## monoclinic Cu11NiY (space group C2/m)
r2SCAN meta-GGA results
4d orbital population per Y atom (occupied states): 2.2
occupied Y 4d band center relative to the Fermi level: -3.04 eV
3d orbital population per Ni atom (occupied states): 9.0
occupied Ni 3d band center relative to the Fermi level: -1.68 eV
3d orbital population per Cu atom (occupied states): 9.8
occupied Cu 3d band center relative to the Fermi level: -3.10 eV

## tetragonal Cr2MnF8 (space group I-42m)
r2SCAN+U results
mean Bader atomic volume of manganese: 10.2 Å3
mean Bader atomic volume of chromium: 7.5 Å3
mean Bader atomic volume of fluorine: 12.2 Å3

## Y2CuZnSb2O2 (space group P-4m2)
DFT (PBEsol) results
formation enthalpy: -1.73 eV/atom

## monoclinic WTl2CsCl8 (space group P2/m)
HSE06 hybrid DFT results
theoretical band-gap energy: 1.26 eV

## orthorhombic CdCsH (space group Cmcm)
r2SCAN+rVV10 results
electric field gradient (EFG) V_zz at cesium nuclei: 5.84 ×10²¹ V/m²
EFG asymmetry parameter η at the Cs site: 0.15
absolute value of the nuclear quadrupole coupling constant of cesium: 0.485 MHz
highest NQR transition frequency for Cs: 0.104 MHz
electric field gradient (EFG) V_zz at cadmium nuclei: 17.4 ×10²¹ V/m²
EFG asymmetry parameter η at the Cd site: 0.30

## okayamalite (Ca2B2SiO7), uniaxial strain ε = +2% along [100]
DFT-LDA results
electron band mass: 0.57 m_e

## monoclinic Sr2AgB2O6 (space group C2/m)
r2SCAN meta-GGA results
4d orbital population per Ag atom (occupied states): 9.5
band center ε_4d − E_VBM of occupied Ag states: -3.56 eV
2p orbital population per B atom (occupied states): 1.0
band center ε_2p − E_VBM of occupied B states: -4.88 eV
2p orbital population per O atom (occupied states): 5.0
band center ε_2p − E_VBM of occupied O states: -3.27 eV

## rhombohedral PtNiSr3O6 (space group R-3c), (10-11) facet, outermost layer O, subsurface SrNi, from the bulk band edges
HSE06 hybrid DFT results
E_vac − E_VBM: 4.95 eV

## Cs4K2CuSi2O8 (space group P42/mnm)
r2SCAN meta-GGA results
mean force-constant self-term for Cs: 41 N/m
mean force-constant self-term for K: 53 N/m
mean force-constant self-term for Cu: 234 N/m
mean force-constant self-term for Si: 684 N/m
mean force-constant self-term for O: 229 N/m

## Ni2P (space group P42/mnm)
DFT (PBEsol) results
volume: 13.4 Å3/atom
measured: Ni2P (P-62m): volume = 11.17 Å³/atom (diffraction)

## tetragonal InAu4Pd4 (space group I4/mmm)
r2SCAN meta-GGA results
plasma frequency: 6.73 eV
v_F,rms: 8.98 ×10⁵ m/s
figure of merit ρ_0λ: 10.3 ×10⁻¹⁶ Ω m²
minimum plasma energy ħω_p: 6.55 eV
maximum plasma frequency: 7.07 eV
figure of merit ρλ along the optimal transport axis: 10.0 ×10⁻¹⁶ Ω m²

## Fe3Pt8Al (space group P2/m)
r2SCAN meta-GGA results
theoretical band-gap energy: 0.00 eV